Computed values

We ran r2SCAN meta-GGA on a neutral germanium vacancy (V_Ge) (next to 3 Au and 1 Ge) in Au5Ba4Ge3 (Cm) (36-site supercell) and found that its N(E) within ~0.4 eV of EF is 0.360 states/eV per atom.
We ran r2SCAN+U on MoSnO4 (Cmmm) (remark: without LO-TO splitting) and found that its top zone-centre optical mode is 774 cm⁻¹. In the lab, MoSnO4 (P213) shows a highest zone-centre phonon of 911 cm⁻¹ (nanostructure, Raman).
We ran r2SCAN+rVV10 on ordered Rb0.4K0.6Br (C2/m) and found that its E_hull is 44 meV atom⁻¹, its cohesive energy of the solid is 3.12 eV atom⁻¹ and its theoretical density is 3.04 g/cm^3.
When AlBeB (F-43m) is calculated with r2SCAN with spin–orbit coupling (remark: The undoped crystal's own electrons and holes change the coefficient by 10 μV/K or more up to 10²⁰ per cm³ at 300 K, up to 10²⁰ at 600 K and up to 10²⁰ at 900 K, and the second set's often at heavier doping and lower temperature too. Those values hang on the gap, and on giving electrons and holes the same relaxation time. r2SCAN can close a real gap. HSE06 gives these bands a gap of 0.24 eV), the intrinsic Seebeck coefficient at room temperature is 25 μV K⁻¹, the intrinsic Seebeck coefficient at 600 K is 21 μV K⁻¹ and the intrinsic Seebeck coefficient at 900 K is 18 μV K⁻¹.
When MnAg2BaS4 (I222) is calculated with r2SCAN meta-GGA, the maximum phonon frequency is 359 cm⁻¹, the first moment of the normalized phonon density of states is 153 cm⁻¹, the Debye temperature from the mean phonon frequency is 293 K, the widest phononic band gap is 40 cm⁻¹, the vibrational zero-point energy is 28.4 meV atom⁻¹ and the gravimetric heat capacity at constant volume (298 K) is 0.350 J/(g K).
When Ag5B2F12 (P-1) is calculated with r2SCAN meta-GGA, the E_hull is 14 meV atom⁻¹, the cohesive energy of the solid is 4.00 eV atom⁻¹ and the theoretical density is 5.26 g/cm^3.
When C4H5BrN2O (P-1) (biaxial ε∥ = -1%, (001) plane) is calculated with HSE06+D3, the unit-cell parameter a is 6.077 Å, the lattice constant b is 6.972 Å, the lattice constant c is 7.704 Å, the theoretical density is 2.015 g/cm^3, the average nearest-neighbour interatomic distance is 1.224 Å and the smallest first-neighbour distance of carbon is 1.087 Å.
When Ga2Mg6Sr (P4/mmm) is calculated with r2SCAN meta-GGA (remark: metallic, and in good metals electrons carry most of the heat), the B/G ratio is 1.61, the speed of sound (longitudinal) is 5.12 km s⁻¹, the transverse speed of sound is 2.99 km s⁻¹, the vm is 3.31 km s⁻¹, the Debye temperature θD is 344 K and the κph,min is 0.75 W m⁻¹ K⁻¹.
When Sc4CON2 (I4/mmm) is calculated with r2SCAN meta-GGA, the shear modulus is 156 GPa, the E-modulus is 369 GPa, the Poisson's ratio ν is 0.18, the theoretical density is 4.21 g/cm^3, the bulk modulus −V(∂P/∂V) is 195 GPa and the universal elastic anisotropy (AU) is 0.02.
We ran SG4 on In2ZnRh2La (Cccm) (remark: doubtful: it includes the strain energy of another functional's geometry) and found that its mixing energy relative to LaRh2Zn3 and LaRh2In3 in the P6/mmm structure is 11.50 meV atom⁻¹.
When CuEr2KS4 (Cmcm) is calculated with r2SCAN meta-GGA, the electron effective mass along a is 0.30 m_e, the electron effective mass me* along the b direction is 0.99 m_e and the electron effective mass along the c axis is 2.8 m_e.
When Cmcm ScSi(001) on R-3m Bi2Te2Se(0001) is calculated with r2SCAN+rVV10, the shortest nearest-neighbor distance across the interface is 2.94 Å.
When ZrCuCsTeS2 (Cmcm) is calculated with r2SCAN+rVV10, the density of states at the Fermi level with spin-orbit coupling is 0.05 per eV per atom.
We ran r2SCAN meta-GGA on titanium tin carbide MAX phase and found that its Ti 3d electron count per atom (filled states) is 2.9, its occupied Ti 3d band centre relative to EF is -2.62 eV, its Sn 5s electron count per atom (filled states) is 1.4, its occupied Sn 5s band centre relative to EF is -7.85 eV, its Sn 5p electron count per atom (filled states) is 2.9 and its C 2p electron count per atom (filled states) is 3.4.
When Mg vacancy in MgS2O7 (P-1) (site 1a at 0 0 0) is calculated with r2SCAN with HSE06 band edges (remark: further charges may be stable), the E(2-/-) - E_VBM is 3.15 eV and the E_CBM - E(2-/-) is 4.72 eV.
When CaPdSn (Pnma) is calculated with r2SCAN meta-GGA, the E_f is -0.84 eV atom⁻¹.
When Sb2H3P3O9 (P-1) is calculated with r2SCAN meta-GGA, the electron effective mass for density of states calculations is 3.9 m_e, the Nc at room temperature is 2e+20 cm^-3, the energy offset of the second conduction band from the first is 0.00 eV, the hole effective mass mp* is 2.3 m_e, the m*_DOS,h is 2.7 m_e and the effective density of states in the valence band at room temperature is 1.1e+20 cm^-3.
We ran r2SCAN meta-GGA on CeK2Te3O12 (R-3m) and found that its electric field gradient Vzz at Te is -19.9 ×10²¹ V/m² and its ηQ(Te) is 0.25.
We ran r2SCAN+rVV10 on LiBa3US6 (R-3c) and found that its mean Bader basin volume V_Bader of Li is 4.4 Å3, its mean Bader basin volume V_Bader of Ba is 26.8 Å3, its mean Bader basin volume V_Bader of U is 17.6 Å3 and its mean Bader basin volume V_Bader of S is 32.7 Å3.
When Cu7Ru (Fm-3m) is calculated with PET-OMat-S (machine-learned potential), the vL (polycrystal) is 4.858 km s⁻¹, the S-wave velocity of the polycrystalline material is 2.282 km s⁻¹ and the Debye temperature (elastic) is 332.1 K.
We ran r2SCAN meta-GGA on BeTe (F-43m) and found that its rms atomic displacement of beryllium per Cartesian direction at 298 K is 0.099 Å and its rms atomic displacement of tellurium per Cartesian direction at 298 K is 0.082 Å.
We ran r2SCAN meta-GGA on ThMnSe3 (Cmcm) and found that its maximum phonon frequency is 254 cm⁻¹, its highest Γ-point LO phonon wavenumber is 254 cm⁻¹, its first moment of the normalized phonon density of states is 126 cm⁻¹, its Debye temperature from the mean phonon frequency is 241 K, its widest phononic band gap is 8 cm⁻¹ and its vibrational zero-point energy is 23.3 meV atom⁻¹.
We ran GGA-PBEsol on MnTiBa2O6 (Fm-3m) (lattice fixed to that of Ba2ZrMnO6) and found that its computed bandgap is 0.97 eV.
We ran mBJ on SnSr2O2S2 (C2/m) and found that its computed min. direct gap is 3.566 eV.